AlB2-type MnB2 (P6/mmm): theory against experiment

Lattice thermal conductivity at 300 K. Calculations give 80 W/(m K) with r2SCAN. Measurements give 10.2 W/(m K) (thermal conductivity).

Thermal expansion at 300 K. Calculations give 8.2 10⁻⁶/K with r2SCAN and 8.2 10⁻⁶/K with r2SCAN, quasi-harmonic to first order. In the lab it is 14.6 10⁻⁶/K (along c, 300 K, high-temperature X-ray powder diffraction).

Heat capacity at 300 K. Calculations give 48.9 J/(K mol MnB2) with r2SCAN, quasi-harmonic to first order, at constant pressure, with the electrons' part, if any and 48.9 J/(K mol MnB2) with r2SCAN. In the lab it is 53.6 J/(mol K) (heat capacity, hexagonal, 298.15 K).

Formation energy. Calculations give -0.3 eV/atom with PBE, -0.371 eV/atom with r2SCAN+D4, -0.318 eV/atom with PBEsol, -0.213 eV/atom with HSE06, -0.312 eV/atom with vdW-DF3-opt2, -0.162 eV/atom with vdW-DF2, -0.361 eV/atom with r2SCAN+D3, -0.284 eV/atom with LDA, -0.259 eV/atom with PET-OMat (a learned potential that was trained on PBE), at its own relaxed structure and not DFT's, -0.336 eV/atom with r2SCAN, -0.322 eV/atom with PET-OMATPES (a learned potential that was trained on r2SCAN), at its own relaxed structure and not DFT's, -0.215 eV/atom with PBE0, -0.329 eV/atom with BEEF-vdW and -0.284 eV/atom with LAK. In the lab it is -94.14 kJ/mol, or -0.3252 eV/atom (formation enthalpy, 298 K) and -94.2 kJ/mol, or -0.325 eV/atom (formation enthalpy, 298 K).

Density. Calculations give 5.42 g/cm³ with r2SCAN+rVV10, 5.38 g/cm³ with r2SCAN and 5.54 g/cm³ with PBE. Measurements give 5.3 g/cm³, 5.37 g/cm³ (X-ray density), 5.344 g/cm³ (X-ray) and 5.34 g/cm³ (hexagonal, theoretical density from lattice).

Resistivity at 300 K. Calculations give 27 μΩ cm with PBEsol and 27.09 μΩ cm with phonons alone in PBEsol, with the spins held in order, at 300 K. Experiment gives 71 μΩ cm (293 K).